| compound | symmetry | case | functional | remark | result | lab value |
|---|---|---|---|---|---|---|
| In6GaN7 | R-3 | Hg substituting for In, 1 in 12 | optB88-vdW | doubtful: it includes the strain energy of another functional's geometry | substitution energy E_sub 2.78 eV | - |
| HfAl₂Mn₃ | P4/mmm | [100], [001] shear strain component = +1.8% | MACE-MPA-0 (machine-learned potential) | - | frequency of the lowest Γ-point optical mode (negative values denote imaginary frequencies) 107.2 cm⁻¹ | - |
| LaAgCdSb₂ | P3m1 | [112̄0], [11̄00] shear strain component = +3% | DFT-PBEsol | - | frequency of the lowest Γ-point optical mode (negative values denote imaginary frequencies) 41.98 cm⁻¹ | - |
| Ti3RuPd4 | P4/mmm | - | DFT-r2SCAN | - | (ρλ)_max (worst transport axis) 26.8 ×10⁻¹⁶ Ω m² | - |
| β-Si₃N₄ | - | Siᵢ center, optimal growth conditions for forming the defect | r2SCAN with HSE06 band edges | further charges may be stable | formation energy at the VBM for charge state +4 1.33 eV; formation energy at the VBM for charge state +3 0.82 eV; formation energy at the VBM for charge state +2 1.12 eV; formation energy at the VBM for charge state +1 3.25 eV; formation energy at the VBM for charge state 0 7.12 eV; formation energy at the VBM for charge state -1 10.95 eV | - |
| Ir(SH)S | R3m | - | r2SCAN+rVV10 | - | hull distance 52 meV per atom; cohesive energy of the solid 4.37 eV/atom; mass density 6.54 g/cm3; formation enthalpy with spin-orbit coupling -0.347 eV/atom | - |
| K₃RbIn₂Sb₂ | Pm | - | MACE-MPA-0 (machine-learned potential) | without LO-TO splitting | highest optical phonon frequency at Γ 137 cm⁻¹ | - |
| Ta5NbC4 | C2/m | - | DFT-PBEsol | - | shear modulus 156 GPa; Young's modulus 395 GPa | - |
| PtSSe | - | sheet | AM05 | doubtful | conduction band minimum below the vacuum level 4.69 eV | - |
| tetragonal MnFeAs | P4/nmm | - | DFT-r2SCAN | metallic, and in good metals electrons carry most of the heat | K/μ 1.86; longitudinal acoustic velocity 4.86 km/s; speed of sound (transverse waves) 2.72 km/s; mean sound speed 3.03 km/s; Debye temperature 369 K; κph,min 0.96 W/m·K | - |
| glassy Ge–Si–Te (27 at.% Ge, 37 at.% Si and 36 at.% Te) | - | - | r2SCAN+rVV10 | a learned potential made the glass | harmonic specific heat at 500 K 0.316 J g⁻¹ K⁻¹; harmonic specific heat at 600 K 0.320 J g⁻¹ K⁻¹ | - |
| NaCl-type InTe | - | -2% axial strain in the [110] direction | PET-MAD-S 1.6 (machine-learned potential) | - | E_strain 1.421 meV per atom; uniaxial normal stress (compression negative) -0.775 GPa | - |
| AgMg2NpO6 | R3 | - | DFT-r2SCAN | - | nearest-neighbour Np–O distance 2.01 angstrom; nearest-neighbour Mg–O distance 2.05 angstrom; nearest-neighbour Ag–O distance 2.29 angstrom | - |
| KLa(SO₄)₂·H₂O | P3₂21 | - | DFT-r2SCAN | - | energy offset of the second conduction band from the first 0.00 eV; hole effective mass mp* 12 m_e; hole DOS mass mdh 16 m_e; effective density of states for holes at T = 300 K 1.7e+21 per cm³; E(VB) − E(VB−1) 0.00 eV | - |
| Ru₂TaGe | I4/mmm | - | DFT-r2SCAN | - | real dielectric function ε1(633 nm) 25; absorptive part ε2 of the complex permittivity for 633 nm light 12 | - |
| DyNiPtO₄ | P2 | - | r2SCAN+U | 4f moments left out | largest local moment 1.68 μB; magnetic polarization J 0.40 T; FM stabilisation energy against the most favourable competing order 2 meV per magnetic atom | - |
| BaSiF6 | R-3m | O on F's site | DFT-HSE06 | - | charge-state transition level (+/0) referenced to the VBM 1.40 eV; charge-state transition level (+/0) under the CBM 8.77 eV; charge-state transition level (0/-) referenced to the VBM 4.46 eV; charge-state transition level (0/-) under the CBM 5.70 eV | - |
| Zr₇NbNi | Fmm2 | - | DFT-r2SCAN | doubtful: the cell and its end members may not have kept one structure | mixing energy relative to Zr₈Ni and Nb₈Ni in the I4/mmm structure 46.97 meV per atom | - |
| Mg₂Ag₂Au₅ | P1̄ | - | DFT-r2SCAN | - | CIELAB lightness 90; CIELAB red-green coordinate a* -1; b* coordinate in CIELAB colour space 15; metric chroma C*ab 15 | - |
| MgZrZn | P4/nmm | - | DFT-PBEsol | - | in-plane ρλ product 11.31 10⁻¹⁶ Ω m²; c-axis resistivity–mean free path product 29.62 10⁻¹⁶ Ω m²; Poisson's ratio (Hill) 0.269; polycrystalline P-wave velocity 4.804 km/s; transverse sound velocity vt of the polycrystalline aggregate 2.699 km/s; Debye temperature derived from elastic moduli 334.7 K | - |
| AlB2-type CrB₂ | P6/mmm | biaxially strained by -1.5% in the (0001) plane | DFT-r2SCAN | doubtful; without LO-TO splitting | highest optical phonon frequency at Γ 945 cm⁻¹ | - |
| beta-Ga₂O₃ | C2/m | Oᵢ center | DD-RSH-CAM | - | zero-phonon energy for electron capture at a centre of charge +1 3.40 eV; reorganization energy for electron capture by the q = +1 defect 2.17 eV; mean phonon energy of the q → q − 1 electron-capture transition with q = +1 71 meV; lower bound on the electron–phonon coupling strength (Huang–Rhys S) for electron capture at defect charge +1 30.5; classical barrier for nonradiative electron capture in the +1 charge state 0.17 eV; vertical emission energy for radiative electron capture by the +1 state 1.23 eV | - |
| L12 CrPt₃ | - | - | DFT-HSE06 | doubtful: the cells may be in different spin or electronic states, so their differences needn't come from the stated change | density of states within about 0.4 eV of the Fermi energy 0.827 states/eV per atom; spin polarisation near the Fermi level 51.50 %; largest local spin magnetic moment μ_spin 3.480 μB | ordered moment 2.88 μB (for Cr, polarized neutron diffraction) |
| Nb₃Co | Pm3̄n | Ir_Co center, site fraction 1/8 | mBEEF | - | density of states within about 0.4 eV of the Fermi energy 0.949 states/eV per atom | - |
| ScMg₂Cu | Cmcm | - | DFT-r2SCAN | - | real dielectric function ε1(633 nm) -13; absorptive part ε2 of the complex permittivity for 633 nm light 16 | - |
| Ca₂GaSb(BO₃)₄ | P1̄ | - | DFT-r2SCAN | - | mass density 3.98 g/cm3; ΔE vs. competing phases 11 meV per atom; cohesive energy of the solid 6.01 eV/atom | - |
| YCu₁₂ | I4/mmm | - | DFT-r2SCAN | metallic, and in good metals electrons carry most of the heat | K/μ 2.79; longitudinal acoustic velocity 4.94 km/s; speed of sound (transverse waves) 2.43 km/s; mean sound speed 2.73 km/s; Debye temperature 346 K; κph,min 0.99 W/m·K | - |
| Au(111) on LaB6(111) (calcium hexaboride structure) | - | - | r2SCAN+rVV10 | - | separation work 1.55 J/m²; work of adhesion (capped at twice the metal surface energy) 1.55 J/m²; interfacial distance 2.15 angstrom | - |
| K2MnPo2 | Ibam | - | DFT-HSE06 | - | calculated direct band gap 2.45 eV; bandgap calculated with spin–orbit coupling (SOC) 1.89 eV | - |
| Ti₃CoPt₂ | P4/mmm | - | DFT-r2SCAN | - | unscreened Drude plasma energy 3.77 eV; lowest principal unscreened plasma frequency 2.40 eV; energy of the lowest-lying plasmon 12.55 eV; plasmonic FOM (−Re ε/Im ε) at 633 nm 0.14; fraction of incident sunlight absorbed by an opaque specimen 41 %; daylight transmittance of a 10 nm film 26 % | - |
| Ta₃AlB₈ | P6/mmm | - | DFT-r2SCAN | - | bulk modulus K 265 GPa | - |
| EuCuScSeS₂ | Cmcm | - | DFT-r2SCAN | - | hull distance 22 meV per atom; cohesive energy of the solid 4.86 eV/atom; mass density 5.37 g/cm3 | - |